Simulation summary

Cr2TiTe4 (C2/m) by r2SCAN+rVV10 -> rms displacement of Cr along the a axis at 298 K 0.092 Å, RMS atomic displacement (Cr, b axis, 298 K) 0.090 Å, u<sub>rms</sub>,∥c(Cr, 298 K) 0.088 Å, rms displacement of Ti along the a axis at 298 K 0.084 Å, RMS atomic displacement (Ti, b axis, 298 K) 0.096 Å, u<sub>rms</sub>,∥c(Ti, 298 K) 0.090 Å
NiSiO<sub>3</sub> (C2/c, no. 15) by r2SCAN+U shifted to the HSE06 gap -> 589 nm refractive index along an indicatrix axis inclined at 27° to a 1.73, index of refraction along b at a wavelength of 589 nm 1.75, principal refractive index at 589 nm (axis inclined 50° to c) 1.78
AgZn<sub>2</sub>AlS<sub>4</sub> (I-42m, no. 121), Ni substitutional on Zn by r2SCAN with HSE06 band edges -> zero-phonon line for hole capture in charge state -1 2.20 eV, lattice reorganization energy λ (h⁺ capture, initial q = -1) 0.24 eV, mean energy of the phonons coupled to hole capture by a centre of charge -1 34 meV, lower bound to the Huang-Rhys S factor for hole capture at a centre in charge state -1 7.2, classical NMP hole-capture barrier (initial charge state -1) 3.93 eV, emission maximum assuming radiative hole capture by a center of charge -1 1.95 eV
CaPt<sub>5</sub>Si<sub>2</sub> (Immm, no. 71) by r2SCAN -> modulus of rigidity (G) 73.8 GPa, modulus of elasticity 194 GPa, ν 0.32, density 13.4 g cm⁻³, bulk modulus (K) 172 GPa, universal anisotropy factor A<sub>U</sub> 0.54
Co<sub>2</sub>Pt<sub>2</sub>Cu (Imm2, no. 44) by HISS -> DOS within ~0.2 eV of E<sub>F</sub> 0.305 states/eV per atom, spin polarisation near the Fermi level -20.82 %, maximum site-projected spin moment 2.375 μB
Ca5Pt4Au (P4/mmm) by r2SCAN -> compression modulus 72 GPa
Sc4AsTe3 (Cmmm), (110) surface, ending in half a plane of Te over 2 Sc by r2SCAN -> tensile surface stress τ averaged over in-plane directions 1.0 N/m
CuPt-type In<sub>0.5</sub>Ga<sub>0.5</sub>As, n-type carriers by r2SCAN+SOC (remark: The undoped crystal's own electrons and holes change the coefficient by 10 μV/K or more up to 10¹⁸ per cm³ at 600 K and up to 10¹⁹ at 900 K, and the second set's often at heavier doping and lower temperature too. Those values hang on the gap, and on giving electrons and holes the same relaxation time. r2SCAN usually makes a gap too narrow. HSE06 gives these bands a gap of 0.38 eV) -> Seebeck coefficient α for a doping density of 1e+18/cm³ at 900 K -88 uV/K, Seebeck coefficient α for a doping density of 1e+19/cm³ at 900 K -114 uV/K
hP12-WB<sub>2</sub>, calculated at 600 K by r2SCAN -> cubic force at classical thermal amplitudes (% of harmonic) 18, percentage contribution of four-phonon processes to the scattering of heat-carrying phonons 6, coherence contribution to lattice thermal conductivity in percent 1
Al<sub>2</sub>O<sub>3</sub>, V<sub>O</sub> migration, θ-phase, 2+ charge state by r2SCAN (remark: not checked against measurements) -> E<sub>mig</sub> for a single NN jump of 2.54 Å 1.87 eV
Li2MgBr4 (Cmmm), Li on Mg's site by r2SCAN with HSE06 band edges (remark: further charges may be stable) -> number of unpaired electrons in the 0 charge state 1, number of unpaired electrons in the -1 charge state 0.00
ZnNiAlO<sub>4</sub> (C2/c, no. 15), calculated at 300 K by r2SCAN+U -> lattice thermal conductivity along the a axis within a single 100 nm grain 13 W m⁻¹ K⁻¹, lattice thermal conductivity κ<sub>L</sub> of an individual 100 nm crystallite along the b axis 12 W m⁻¹ K⁻¹, lattice thermal conductivity κ<sub>L</sub> of an individual 100 nm crystallite along the c axis 13 W m⁻¹ K⁻¹
SiSe<sub>2</sub> (I-42d, no. 122) by PBEsol -> lowest zone-center optical phonon frequency (negative if imaginary) 64.65 cm-1, mean phonon thermal conductivity κ<sub>ph</sub> at a temperature of 300 K 4.794 W m⁻¹ K⁻¹, lattice thermal conductivity perpendicular to the c axis at 300 K 4.479 W m⁻¹ K⁻¹, lattice thermal conductivity in the c direction at 300 K 5.423 W m⁻¹ K⁻¹, direction-averaged lattice contribution to the thermal conductivity at 300 K with every element isotopically pure 4.995 W m⁻¹ K⁻¹
AuGa (Pnma, no. 62), (011) slab by RPBE -> CO adsorption energy (RPBE) -0.01 eV, COOH adsorption energy (RPBE) -0.21 eV, DFT-RPBE adsorption energy of CO relative to that of COOH 0.20 eV
CrAsSe (Pca2<sub>1</sub>, no. 29), parallel (FM) spin order by PBEsol -> average volume per atom 18.2 Å^3/atom
PtInAs (F-43m, no. 216) by r2SCAN+rVV10 -> compression modulus 123 GPa
C11H21O2P (P-1) by r2SCAN+rVV10 -> elastic stiffness C45 1.2 GPa, elastic stiffness C46 -1.7 GPa, elastic stiffness C56 -1.5 GPa
fluorite CdF<sub>2</sub> by rev-vdW-DF2 -> computed minimum vertical band gap 3.355 eV [experimental value: smallest direct gap = 8.4 eV]
ZnSiAsP (Cc, no. 9), mobile holes (h⁺) by HSE06+SOC -> largest ratio of power factor to scattering time at 300 K 12 ×10¹⁰ W/(m K² s), largest ratio of power factor to scattering time at 600 K 41 ×10¹⁰ W/(m K² s), largest ratio of power factor to scattering time at 900 K 75 ×10¹⁰ W/(m K² s)
orthorhombic BaCaMgSb2 (#36) by r2SCAN+SOC (remark: The undoped crystal's own electrons and holes change the coefficient by 10 μV/K or more up to 10¹⁸ per cm³ at 600 K and up to 10¹⁹ at 900 K, and the second set's often at heavier doping and lower temperature too. Those values hang on the gap, and on giving electrons and holes the same relaxation time. r2SCAN usually makes a gap too narrow. HSE06 gives these bands a gap of 0.63 eV) -> intrinsic Seebeck coefficient at 900 K -64 uV/K
CaMo<sub>6</sub>Se<sub>4</sub>S<sub>4</sub> (P1, no. 1) by r2SCAN -> formation enthalpy -0.94 eV per atom
CeRu2B (Pnma), (001) surface by RPBE (remark: on (001), next to B, Ce and Ru, at a higher saddle than the lowest, with the bond at 1.74 Å) -> RPBE energy of the N<sub>2</sub> dissociation transition state relative to the gas-phase molecule and clean surface 1.384 eV
Y<sub>2</sub>Zn (I4/mmm, no. 139) by r2SCAN -> interband part of Im ε(ω) at a photon energy of 0.5 eV 39, interband part of Im ε(ω) at a photon energy of 0.75 eV 41, interband part of Im ε(ω) at a photon energy of 1 eV 37, interband part of Im ε(ω) at a photon energy of 1.25 eV 31, interband part of Im ε(ω) at a photon energy of 1.5 eV 21, interband part of Im ε(ω) at a photon energy of 2 eV 13
Sc<sub>4</sub>PtAu<sub>3</sub> (Pmm2, no. 25) by r2SCAN (remark: metallic, and in good metals electrons carry most of the heat) -> bulk/shear modulus ratio 5.75, longitudinal elastic wave velocity (v<sub>l</sub>) 3.67 km s⁻¹, transverse acoustic velocity 1.38 km s⁻¹, Debye velocity 1.57 km s⁻¹, Debye temperature T<sub>D</sub> 173 K, minimum phonon thermal conductivity 0.49 W m⁻¹ K⁻¹